First-principles data

## half-Heusler DyPtSb, self-trapped electron polaron
r²SCAN results
remark: no self-trapped carrier was found
trapping energy: 0.00 eV

## Zr2MnIr4Si3 [P-4m2]
r²SCAN results
shear modulus: 65.0 GPa
Young's modulus: 177 GPa
Poisson ratio: 0.36
density: 11.4 g/cm³
hydrostatic bulk modulus: 215 GPa
universal anisotropy index: 0.35

## N3SrW [P1]
r²SCAN results
remark: signs depend on the cell's orientation
piezoelectric stress coefficient (e21): -0.03 C/m²
piezoelectric stress coefficient (e22): -1.00 C/m²
piezoelectric stress coefficient (e23): -0.11 C/m²
piezoelectric stress coefficient (e24): 0.15 C/m²
piezoelectric stress coefficient (e25): 0.14 C/m²
piezoelectric stress coefficient (e26): 0.29 C/m²

## Bi6O15P2Zn [C2]
r²SCAN results
elastic constant (C11): 108 GPa
elastic constant (C12): 27.2 GPa
elastic constant (C13): 35.4 GPa
elastic constant (C22): 119 GPa
elastic constant (C23): 31.5 GPa
elastic constant (C33): 105 GPa

## Cr2MnSSe3 [Cm], at 300 K
r²SCAN results
lattice thermal conductivity (a): 2.8 W/(m K)
lattice thermal conductivity (b): 6.3 W/(m K)
lattice thermal conductivity (c): 3.8 W/(m K)

## C20H16Br2 [P-1], -1.5% biaxial strain in the (001) plane
r²SCAN+D3(BJ) results
mean electron mass: 1.43 m_e

## Al3PdZr2 [P63/mmc]
r²SCAN results
states at the Fermi level per eV per atom of its element (Zr 4d): 0.96
states at the Fermi level per eV per atom of its element (Pd 4d): 0.23
states at the Fermi level per eV per atom of its element (Al 3p): 0.17

## La2NPSe4 [P21]
r²SCAN+rVV10 results
energy above competing phases: 98 meV/atom

## LaO4Y [Cm]
r²SCAN results
electronic permittivity: 4.04
ionic permittivity: 10.2
refractive index: 2.01
birefringence: 0.107
reflectance below the gap: 0.112
electronic polarisability: 10.2 Å³ per formula unit

## SbTe [P-3m1], at 300 K
r²SCAN+rVV10 results
remark: metallic, and in good metals electrons carry most of the heat; the lattice part leaves out scattering by electrons, so may be too high
lattice thermal conductivity: 1.4 W/(m K)
isotopically pure lattice thermal conductivity: 1.4 W/(m K)
lattice thermal conductivity in 100 nm grains: 1.2 W/(m K)
lattice thermal diffusivity: 1.1 mm²/s
isochoric heat capacity: 1.26 MJ/(m³ K)
heat capacity weighted anharmonic linewidth percent of frequency: 2.9

## SeSr3Te2 [P-3m1], at 300 K
r²SCAN+rVV10 results
frequency below which heat is carried (50%): 59 cm-1
frequency below which heat is carried (90%): 106 cm-1

## Ag4AlMg5 [P4/mmm]
r²SCAN results
elastic constant (C11): 80.4 GPa
elastic constant (C12): 61.4 GPa
elastic constant (C13): 62.2 GPa
elastic constant (C33): 72.8 GPa
elastic constant (C44): 57.5 GPa
elastic constant (C66): 50.4 GPa

## Na3B6O10Cl [P212121]
r²SCAN+SOC results
valence spin splitting: 1 meV
conduction spin splitting: 0.00 meV

## Fm-3m Ag (111)/P63mc MgTe (11-20) interface, lattice match 2
r²SCAN+rVV10 results
remark: this method failed a lab check: work of separation
work of separation: 0.732 J/m²

## Ba4FeIr2O10 [Cmc21]
r²SCAN+U results
energy of formation: -2.18 eV/atom

## Ag2PbSeS [I4cm]
r²SCAN+rVV10 shifted to the HSE06 gap results
refractive index at long wavelengths: 3.35
electronic permittivity: 11.2
refractive index at 589 nm: 4.35
birefringence at long wavelengths: 0.430
birefringence at 589 nm: 0.787
onset of direct absorption at 1 per μm: 1.33 eV

## As2Ni4Sb2Zr3 [I-42m], electron transport
HSE06+SOC results
highest power factor over relaxation time (300 K): 12 ×10¹⁰ W/(m K² s)
highest power factor over relaxation time (600 K): 36 ×10¹⁰ W/(m K² s)
highest power factor over relaxation time (900 K): 64 ×10¹⁰ W/(m K² s)

## GaNbNiRu [I-4m2]
r²SCAN results
field gradient Vzz (Ga): 3.34 ×10²¹ V/m²
field gradient's asymmetry (Ga): 0.00
quadrupole coupling size (Ga): 13.8 MHz
highest NQR line (Ga): 6.90 MHz

## AgCsLa2Se4 [Cmcm]
r²SCAN+SOC results
valence spin splitting: 0.00 meV
valence spin splitting coefficient α: 0.00 eV Å
conduction spin splitting: 0.00 meV
conduction spin splitting coefficient α: 0.00 eV Å

## MgHg3Se4 [P-43m]
r²SCAN+SOC results
remark: The undoped crystal's own electrons and holes change the coefficient by 10 μV/K or more up to 10¹⁸ per cm³ at 300 K, up to 10¹⁹ at 600 K and up to 10²⁰ at 900 K, and the second set's often at heavier doping and lower temperature too. Those values, of which some even have their sign reversed, hang on the gap, and on giving electrons and holes the same relaxation time. r2SCAN usually makes a gap too narrow. HSE06 gives these bands a gap of 0.65 eV
undoped Seebeck coefficient (300 K): -312 μV/K
undoped Seebeck coefficient (600 K): -160 μV/K
undoped Seebeck coefficient (900 K): -115 μV/K

## ordered MgS0.25Se0.75 [Pm-3m], -0.5% uniaxial strain along [001]
DD-r²SCANH results
calculated band gap: 3.41 eV

## SrCu2SiSe4 [I222]
r²SCAN results
field gradient Vzz (Sr): 1.94 ×10²¹ V/m²
field gradient's asymmetry (Sr): 0.78
quadrupole coupling size (Sr): 14.3 MHz
highest NQR line (Sr): 2.26 MHz
field gradient Vzz (Cu): -7.57 ×10²¹ V/m²
field gradient's asymmetry (Cu): 0.21

## Na22.22Si22.22O55.56 glass, substitutional Cr impurity at the Si site (CrSi)
HSE results
remark: this method missed its lab check; a learned potential made the glass; HSE06 spreads holes too much in silica; only 2 of 6 sites gave a value
standard deviation over sites of the vertical level above valence band (charge +2 to +1): 0.19 eV
standard deviation over sites of the vertical level above valence band (charge +1 to +2): 0.01 eV

## brannerite-type O6PuTi2
HSE results
calculated band gap: 3.04 eV

## BiLaO2Y [I4mm]
r²SCAN results
plasma frequency: 4.44 eV
rms Fermi velocity: 11.0 ×10⁵ m/s
resistivity times mean free path: 27.4 ×10⁻¹⁶ Ω m²
lowest plasma frequency: 0.22 eV
highest plasma frequency: 5.44 eV
resistivity times mean free path along best axis: 18.3 ×10⁻¹⁶ Ω m²

## columbite-type MgO6V2, O interstitial (O(i)), in the growth that favours it most
r²SCAN with HSE06 band edges results
remark: further charges may be stable
formation energy with Fermi level at valence band top (charge +2): 0.86 eV
formation energy with Fermi level at valence band top (charge +1): 1.87 eV
formation energy with Fermi level at valence band top (charge 0): 3.42 eV

## ZrNb3C4 [Cmmm]
r²SCAN results
energy of formation: -0.74 eV/atom

## C4H6I2N2Zn [Cmcm], at 2 GPa
HSE06+D3 results
longest distance from N to its first shell of neighbours: 1.148 Å
change in volume: -14.86 %

## IrAl [P3m1]
RPA@r²SCAN results
energy of formation: -0.42 eV/atom
experiment: IrAl (Pm-3m): formation enthalpy -185.5 kJ/mol, or -0.9613 eV/atom (powder, direct synthesis calorimetry)

## hexachlorobenzene (C6Cl6), +1% biaxial strain in the (100) plane
HSE06+D3 results
calculated band gap: 4.65 eV

## AuBa2Rh [P21/m]
r²SCAN results
nearest neighbours (Rh–Au): 2.82 Å
nearest neighbours (Ba–Rh): 3.23 Å

## BO3Y [Cmcm]
r²SCAN results
volume: 10.9 Å³/atom
experiment: volume 10.89 Å³/atom (diffraction)